SrMg2As2 (P-3m1) by r2SCAN + spin-orbit coupling -> undoped conductivity σ divided by scattering time τ at 900 K 0.00048 ×10¹⁸ per Ω m s
HgZn₃STe₃ (R3m) by DFT-HSE06 -> lattice parameter along the a axis 4.295 Å, cell length c 42.27 Å, calculated density 5.986 g cm⁻³, nearest-neighbor distance averaged over all atoms 2.572 Å
CdHfF₆ (Fm3̄m), at a pressure of 16 GPa by DFT-HSE06 -> calculated Eg 7.93 eV
Ca₂Cd₃Se₄Te (Cm), +2.25% strain applied along the [100] axis by DFT-HSE06 (remark: without LO-TO splitting) -> highest optical phonon frequency at Γ 204 cm^-1
Ti₄GaSiN₂ (P6̄m2) by DFT-r2SCAN -> interband ε2 at 0.5 eV 60, interband ε2 at 0.75 eV 48, interband ε2 at 1 eV 36, interband ε2 at 1.25 eV 27, interband ε2 at 1.5 eV 23, interband ε2 at 2 eV 19
Zr2CN (R-3m) by isotropic Eliashberg theory in r2SCAN -> Tc (isotropic Migdal–Eliashberg) 2.4 K
Rh5Co (P-3m1), -0.5% biaxial strain in the (0001) plane by DFT-PBEsol (remark: doubtful) -> E_MCA (positive: easy axis, negative: easy plane) 0.011 meV per atom
L21 Co₂FeAl(111)/fluorite CaF₂(111) stack by r2SCAN+rVV10 -> shortest film–substrate distance 1.91 Å, interfacial dipole shift 1.83 eV
Sr₂AgZnN (P2₁/m) by DFT-r2SCAN -> electric field gradient (EFG) Vzz at silver nuclei 9.12 ×10²¹ V/m², EFG asymmetry (Ag) 0.84, electric field gradient (EFG) Vzz at zinc nuclei -14.4 ×10²¹ V/m², EFG asymmetry (Zn) 0.34, Zn quadrupolar coupling magnitude 42.5 MHz, highest NQR transition frequency for Zn 12.5 MHz
Ba₂ErNpS₆ (P2₁/c) by r2SCAN+rVV10 (remark: 4f levels left out) -> hull distance 49 meV per atom, calculated density 5.40 g cm⁻³, net magnetic moment excluding 4f moments 0.00 μB per formula unit, energy of formation including the spin-orbit interaction -2.154 eV/atom
CdZn₄S₅ (P3m1), electron carriers by r2SCAN + spin-orbit coupling -> Seebeck coefficient at 600 K and a carrier concentration of 1e+18 cm⁻³ -389 uV/K, Seebeck coefficient at 600 K and a carrier concentration of 1e+19 cm⁻³ -196 uV/K, Seebeck coefficient at 600 K and a carrier concentration of 1e+20 cm⁻³ -45 uV/K
YRh5SnP2 (P4/mmm), neutral N interstitial, 36-atom cell by DFT-r2SCAN -> average DOS within approximately ±0.4 eV of the Fermi level 0.390 states/eV per atom
Ba₂Ca₂Mg₃Cd (Fmmm), 1/1 superlattice by PBEsol+D3(BJ) (remark: doubtful: it includes the strain energy of another functional's geometry) -> heat of formation -0.06 eV/atom
Tb–InAlP₂(001) interface by r2SCAN with HSE06 band edges (remark: this method failed a lab check: a barrier's change between two contacts on one III–V crystal; this method failed a lab check: a barrier's change between two nitrides or other such compounds on Si or Ge; 4f levels left out) -> Schottky barrier to the conduction band 0.819 eV, Schottky barrier to the valence band 1.41 eV
MgZr₃C (Cmcm) by DFT-r2SCAN -> electric field gradient (EFG) Vzz at magnesium nuclei 1.43 ×10²¹ V/m², EFG asymmetry (Mg) 0.10, Mg quadrupolar coupling magnitude 6.89 MHz, highest NQR transition frequency for Mg 2.06 MHz, electric field gradient (EFG) Vzz at carbon nuclei 0.44 ×10²¹ V/m², EFG asymmetry (C) 0.33
K₂Ce(PO₄)₂ (I4₁/amd) by DFT-HSE06 -> calculated Eg 3.16 eV; vs observed: K2Ce(PO4)2 (P21/c): band gap = 2.46 eV (optical absorption)